Compound, Space group, Case, Method, Remark, Result, experimental value
TlIrIO6, P312, -, r2SCAN, -, hole mass (in the ab plane) 2.4 m_e, -
alpha-B2O3, P3121, -, r2SCAN, -, volume 9.2 Å³ per atom, volume = 9.05 Å³/atom (diffraction)
Ba3ZnNb2O9, P-3m1, -, r2SCAN, -, mean Bader charge (Ba) 1.59 e; mean Bader charge (Zn) 1.39 e; mean Bader charge (Nb) 2.80 e; mean Bader charge (O) -1.31 e, -
PtS2 on HfNCl, -, -, r²SCAN+rVV10 with HSE06 band edges, -, electron barrier from the lower sheet into the upper -0.178 eV, -
cubic BaF2, Fm-3m, lithium in an interstitial position, r²SCAN with HSE06 band edges, further charges may be stable, relaxation energy (hole capture at charge 0) 1.68 eV; mean phonon energy (hole capture at charge 0) 34 meV; lower bound on the Huang Rhys factor (hole capture at charge 0) 49.7; emission peak if radiative (hole capture at charge 0) 6.05 eV, -
TaVWSi6, Fmm2, -, v2-sregTM, -, calculated band gap 0.00 eV, -
AuCu3-type YTl3, Pm-3m, -, r2SCAN, -, shear modulus 18 GPa; Young's modulus 50 GPa, -
GeO2(110) [P4_2/mnm] covered by CuAlSe2(101) [I-42d], -, -, r²SCAN+rVV10, -, work of separation 1.06 J/m²; shortest distance across 1.89 Å; interface dipole 0.114 eV, -